According to HSE06, the N$_\text{O}$–Vac$_\text{O}$ center in C-type O$_{3}$Sc$_{2}$ (remark: shallow levels aren't counted) has a lowest stable charge of -1 e.
At the HSE06 level, Ag$_{2}$Br$_{8}$MnRb (space group P$\bar{1}$, No. 2) shows a sizes of the largest moments within atomic spheres (Mn) of 4.50 μB and a sizes of the largest moments within atomic spheres (Ag) of 0.19 μB.
According to r2SCAN, the (001) facet of AsLiYb (space group Pnma, No. 62) (outermost layer Li, subsurface As) has an outer atoms move out from slab middle (Li) of 0.82 Å.
According to r2SCAN+U, FeIn$_{2}$O$_{8}$Te (space group Cmmm, No. 65) has a percent change of axes for 1 percent of volume (a) of 0.30, a percent change of axes for 1 percent of volume (b) of 0.48 and a percent change of axes for 1 percent of volume (c) of 0.22.
At the r2SCAN level, Pr$_{2}$S$_{5}$Th (space group Pnma, No. 62) shows a vibrational free energy (50 K) of 33 meV/atom, a vibrational free energy (100 K) of 29 meV/atom, a vibrational free energy (200 K) of 11 meV/atom, a vibrational free energy (298 K) of -18 meV/atom, a vibrational free energy (600 K) of -148 meV/atom and a vibrational free energy (1000 K) of -381 meV/atom.
According to r2SCAN, Hf$_{3}$Ni$_{2}$Si$_{4}$ (space group C2/m, No. 12) has a states at the Fermi level of 0.31 per eV per atom.
At the r2SCAN level, GaMg$_{12}$Zn$_{6}$ (space group R$\bar{3}$, No. 148) shows a quadrupole coupling size (Ga) of 1.55 MHz and a highest NQR line (Ga) of 0.774 MHz.
According to BEEF-vdW, inverse spinel Fe$_{2}$NiO$_{4}$ (space group Imma, No. 74) has a computed band gap of 0.00 eV.
Measurements on Li2O (CaF2 type, Fm-3m) find a density of 2.013 g/cm³. Measurements on Li2O (Fm-3m) find a Young's modulus of 140 GPa (ceramic) and a bulk modulus of 82 GPa (300 K, from elastic constants by inelastic neutron scattering). At the r2SCAN level, Li$_{2}$O (space group P4$_{2}$/mnm, No. 136) shows a shear modulus of 30.5 GPa, a Young's modulus of 80.2 GPa, a Poisson ratio of 0.31, a density of 1.77 g/cm³, a hydrostatic bulk modulus of 69.5 GPa and a universal anisotropy index of 28.
According to r2SCAN, the (001) facet of GePtU (space group Imm2, No. 44) (outermost layer 2 Ge, subsurface U) has a work function of 4.83 eV.
At the r2SCAN+rVV10 with HSE06 band edges level, the Al$_\text{Mg}$ defect in La$_{2}$MgTe$_{5}$Zn (space group Cmc2$_{1}$, No. 36) (remark: further charges may be stable) shows a transition level above valence band (+1/0) of 1.27 eV and a transition level below conduction band (+1/0) of 0.10 eV.
At the PET-OMAD-S (machine-learned potential) level, As$_{4}$In$_{8}$P$_{3}$Sb (space group Pm, No. 6) shows an elastic Debye temperature of 239.1 K.
At the r2SCAN+rVV10 with HSE06 band edges level, R-3m LiCoO2(10-14) on F-43m HfPdSn(100) shows a valence offset (film less substrate) of -2.32 eV and a conduction offset (film less substrate) of 1.35 eV.
According to r2SCAN, Hf$_{4}$N$_{3}$Si (space group P6$_{3}$/mmc, No. 194) has a volume of 13.2 Å³/atom.
At the MS0 level, AgCdInMgS$_{4}$ (space group Cm, No. 8) (shear strain of +5.4% between the [001] and [010] directions) shows a median energy of the optical transitions of 6.199 eV.
According to HSE06+SOC, BaTe (space group Pm$\bar{3}$m, No. 221) has a undoped Seebeck coefficient (900 K) of 43 μV/K.